We ran r²SCAN on Cd₄YLa [Pmmm] and found that its E_f is -0.40 eV per atom. When LiTaWO6 [R3] is calculated with r²SCAN, the E_f is -2.66 eV per atom. When MnMgSrN₂ [P3̄m1] is calculated with r²SCAN, the E_f is -0.76 eV per atom. When WCsOF₅ [P1] is calculated with HSE06+D3, the E_f is -2.79 eV per atom. We ran r²SCAN on In₄BaP₄ [P3̄m1] and found that its E_f is -0.56 eV per atom. We ran r2SCAN+rVV10 on SnO2 [I-42d] and found that its E_f is -1.42 eV per atom. Experimentally, SnO2 (tetragonal, P42/mnm) has a formation enthalpy of -577.6 kJ/mol (298.15 K). We ran r²SCAN on AcPt2Ge2 [I4/mmm] and found that its E_f is -0.95 eV per atom. When clinohedrite (CaZnSiO₄·H₂O) is calculated with r²SCAN, the E_f is -2.29 eV per atom. When RhLa [Fm3̄m] is calculated with GGA-PBE, the E_f is -0.59 eV per atom. Experimentally, RhLa (Cmcm) has a formation enthalpy of -113 kJ/mol (298 K, high temperature calorimetry). When Ti₄CN₃ [P4/mmm] is calculated with GGA-PBEsol, the E_f is -1.69 eV per atom. We ran r²SCAN on IrDySi₂ [Cmcm] and found that its E_f is -1.01 eV per atom. When CuZrAs [P6₃/mmc] is calculated with r²SCAN, the E_f is -0.71 eV per atom. When NbZr₃N₄ [Pm3̄m] is calculated with r²SCAN, the E_f is -1.72 eV per atom. We ran r2SCAN+rVV10 on Ta₂InS₄ [R3̄m] and found that its E_f is -1.10 eV per atom. When Li₂TeO₄ [Imma] is calculated with r2SCAN+rVV10, the E_f is -1.68 eV per atom. We ran r²SCAN on Re₃Pa₃Th₄ [P6₃mc] and found that its E_f is -0.04 eV per atom. When N3S4Cl [Fmm2] is calculated with r2SCAN+D4, the E_f is 0.34 eV per atom. When ordered AlI₀.₅Br₀.₅ [Cm] is calculated with r2SCAN+rVV10, the E_f is -0.42 eV per atom. When HfZrTc4 [F-43m] is calculated with GGA-PBEsol, the E_f is -0.30 eV per atom. We ran r²SCAN on corundum-type Ti₂O₃ [R3̄c] and found that its E_f is -3.16 eV per atom. When Ti2O3 (R-3c) is measured, the formation enthalpy is -1520.9 kJ/mol (β, 298 K). When BiTeCl [P6₃mc] is calculated with rev-vdW-DF2, the E_f is -0.65 eV per atom. Experimentally, it has a formation enthalpy of -165 kJ/mol (at 298 K, from vapour pressures). When TiZrHf₂O₈ [C222] is calculated with GGA-PBEsol, the E_f is -3.48 eV per atom. When CsCl-type AlRh is calculated with GGA-PBE, the E_f is -1.08 eV per atom. When AlRh (Pm-3m) is measured, the formation enthalpy is -212.7 kJ/mol (powder, direct synthesis calorimetry). When ordered In₀.₂₅Al₀.₇₅ [P6₃/mmc] is calculated with GGA-PBE, the E_f is 0.17 eV per atom. When HfCuIn [F-43m] is calculated with GGA-PBE, the E_f is -0.14 eV per atom. When Ir3As2P4 [P21/c] is calculated with r²SCAN, the E_f is -0.71 eV per atom. When NbP₂ [C2/m] is calculated with r²SCAN, the E_f is -0.77 eV per atom. When a sheet of GaInSeTe is calculated with MACE-MPA-0+D3(BJ) (machine-learned potential), the E_f is -0.31 eV per atom. When InHg₂K [Fm3̄m] is calculated with r²SCAN, the E_f is -0.18 eV per atom. When Cd₃ZnBe₂O₆ [P1] is calculated with GGA-PBEsol, the E_f is -1.57 eV per atom. When SnKCl₃ [Pnma] is calculated with r2SCAN+rVV10, the E_f is -1.67 eV per atom. When TlLi₅S₄ [Pmm2] is calculated with r²SCAN, the E_f is -1.16 eV per atom.